Computed values

formula & space group & system & functional & remark & result & experiment \\
\hline
TiPt₄Al & Cmmm, No. 65 & +3% biaxial strain in the (001) plane & r²SCAN & - & atomic volume 15.3 Å^3/atom & - \\
strontium metasilicate & Pm-3m, No. 221 & -0.8% uniaxial strain along [110] & PBEsol & - & wavenumber of the lowest-lying optical phonon at the Brillouin zone centre (negative if imaginary) 244.9 cm-1; directionally averaged lattice thermal conductivity κL at 300 K 17.39 W/(m K); mean phonon thermal conductivity κph at 300 K, excluding phonon-isotope scattering 17.49 W/(m K) & - \\
CaIrGaAl₃ & Pmma, No. 51 & - & r²SCAN & - & DOS at the Fermi level 0.25 per eV per atom & - \\
Ni₂IrPt₂ & R-3m, No. 166 & - & r²SCAN & - & EFG tensor eigenvalue Vzz for Ni 1.24 ×10²¹ V/m²; asymmetry parameter η of the Ni EFG tensor 0.00; magnitude of the Ni quadrupole coupling constant 4.88 MHz; highest nuclear quadrupole resonance frequency of nickel 2.44 MHz & - \\
Ba2In2O5 & Ima2 & - & r²SCAN+SOC & - & SOC-corrected r2SCAN band gap 1.40 eV & optical gap = 2.94 eV (at an unstated temperature, by diffuse reflectance spectroscopy, on a polycrystal) \\
LiYbTe₂ & Fd-3m, No. 227 & - & PBEsol & - & atomic volume 26.7 Å^3/atom & - \\
Y4InGa3 & Pmm2 & - & r²SCAN & - & heat of formation -0.71 eV atom⁻¹ & - \\
K₄SmHo₃Se₈ & R-3m, No. 166 & - & r²SCAN+rVV10 & - & energy above the convex hull 2 meV per atom; D_calc 5.22 g/cm³ & - \\
Ba3AuIn3Ge2 & P-62m & - & HSE06 & - & calculated VBM–CBM gap 0.00 eV & - \\
AlIn₂N₂P & P3m1, No. 156 & +3.38% shear strain between [11-20] and [1-100] & BLYP & - & calculated VBM–CBM gap 0.00 eV & - \\
Pb₃Sn₂SeTe₄ & Imm2, No. 44 & (100) face, 8.9 Å film & TM & doubtful: it includes the strain energy of another functional's geometry & surface energy σ 0.34 J/m2 & - \\
FrCa(CO3)F & P-62m & - & r²SCAN & - & energy above the convex hull 0.0 meV per atom; D_calc 4.88 g/cm³; ΔEf with SOC -2.577 eV atom⁻¹ & - \\